{"formula": "γ-Ni31Si12", "xc": "r2SCAN+rVV10", "elastic stiffness constant C33 [GPa]": 344, "elastic stiffness constant C44 [GPa]": 67.3, "elastic stiffness constant C66 [GPa]": 81.5}
{"formula": "Re2C", "sg": "P63/mmc", "xc": "PBEsol", "elastic stiffness constant C33 [GPa]": 992, "elastic stiffness constant C44 [GPa]": 270, "elastic stiffness constant C66 [GPa]": 265}
{"formula": "Ge1 Y1 Zr1", "sg": "#129", "xc": "PBEsol", "elastic stiffness constant C33 [GPa]": 184.3, "elastic stiffness constant C44 [GPa]": 49.12, "directionally averaged bare plasma frequency [eV]": 3.222, "in-plane Drude plasma frequency [eV]": 3.565, "intraband plasma frequency ωp (E ∥ c) [eV]": 2.391, "(ρλ)_avg over directions [10⁻¹⁶ Ω m²]": 16.44}
{"formula": "LiI", "sg": "Fm-3m", "xc": "HSE06", "elastic stiffness constant C33 [GPa]": 33.4, "elastic stiffness constant C44 [GPa]": 15.1, "elastic stiffness constant C66 [GPa]": 15.1, "measured": "C44 = 13.5 GPa (300 K)"}
{"formula": "AlB2-type zirconium boride", "xc": "PBE+D3", "elastic stiffness constant C33 [GPa]": 454, "elastic stiffness constant C44 [GPa]": 270, "elastic stiffness constant C66 [GPa]": 268, "measured": "C33 = 436.1 GPa (single crystal, 300 K), C44 = 247.5 GPa (single crystal, 300 K), C66 = 255.4 GPa (single crystal, 300 K, rectangular parallelepiped resonance)"}
{"formula": "cadmium monoantimonide (CdSb)", "sg": "#61", "xc": "MS2", "elastic stiffness constant C33 [GPa]": 74.6, "elastic stiffness constant C44 [GPa]": 12.8, "elastic stiffness constant C66 [GPa]": 21.6}
{"formula": "Pt6 Ti1 Zn1", "sg": "#123", "xc": "PBEsol", "elastic stiffness constant C33 [GPa]": 360.1, "elastic stiffness constant C44 [GPa]": 128.4, "ν (Hill average)": 0.319, "polycrystalline P-wave velocity [km/s]": 4.677, "aggregate shear-wave velocity VS [km/s]": 2.413, "Debye temperature (elastic) [K]": 328.8}
{"formula": "Cu1 In3 S2 Sb2", "sg": "#115", "xc": "LDA", "elastic stiffness constant C33 [GPa]": 62.35, "elastic stiffness constant C44 [GPa]": 24.27, "ν (Hill average)": 0.351, "polycrystalline P-wave velocity [km/s]": 3.884, "aggregate shear-wave velocity VS [km/s]": 1.862, "Debye temperature (elastic) [K]": 208.7}